Calculated properties

BaGeV2O8 (C2/m) was studied in DFT (r2SCAN) (remark: without LO-TO splitting), where its top zone-centre optical mode equals 971 cm^-1. SrNi2Si2N (I4/mmm, #139) (+3% uniaxial strain along [100]) was studied in DFT (PBEsol) (remark: without LO-TO splitting), where its top zone-centre optical mode equals 947 cm^-1. Within PET-OMat-S (machine-learned potential), ordered ZnS0.25Se0.75 (P3m1, #156) (at 3 GPa) (remark: without LO-TO splitting) is found to have a top zone-centre optical mode of 317 cm^-1. Within DFT (LDA), AlB2-type magnesium diboride (remark: without LO-TO splitting) is found to have a top zone-centre optical mode of 708 cm^-1. 3R-tantalum disulfide (+2% biaxial strain in the (0001) plane) was studied in HSE06+D3(BJ) (remark: without LO-TO splitting), where its top zone-centre optical mode equals 418 cm^-1. Experiment gives unstrained TaS2 (2H, P63/mmc) a highest zone-centre phonon of 404 cm⁻¹ (single crystal, 300 K, Raman spectroscopy). Within rVV10, C6H6Al2F2O4 (P-1, #2) (remark: without LO-TO splitting) is found to have a top zone-centre optical mode of 3464 cm^-1. Within DFT (PBEsol), lithium palladium arsenide (LiPd5As) (P4/mmm, #123) (remark: without LO-TO splitting) is found to have a top zone-centre optical mode of 345 cm^-1. SrAgF4 (I4/mcm) was studied in DFT (r2SCAN) (remark: without LO-TO splitting), where its top zone-centre optical mode equals 443 cm^-1. Within DFT (r2SCAN), strontium zinc oxide (Sr2ZnO3) (Immm, #71) (remark: has imaginary modes; without LO-TO splitting) is found to have a top zone-centre optical mode of 531 cm^-1. Lu2ZrIn intermetallic (P4/mmm, #123) (on the lattice of Sc2ZrIn) was studied in DFT (r2SCAN) (remark: without LO-TO splitting), where its top zone-centre optical mode equals 171 cm^-1. Within HSE06+D3(BJ), AgSbS16F6 (C2/c) (at 1 GPa) (remark: without LO-TO splitting) is found to have a top zone-centre optical mode of 660 cm^-1. half-Heusler ErAuSn (F-43m, #216) was studied in DFT (r2SCAN) (remark: without LO-TO splitting), where its top zone-centre optical mode equals 139 cm^-1.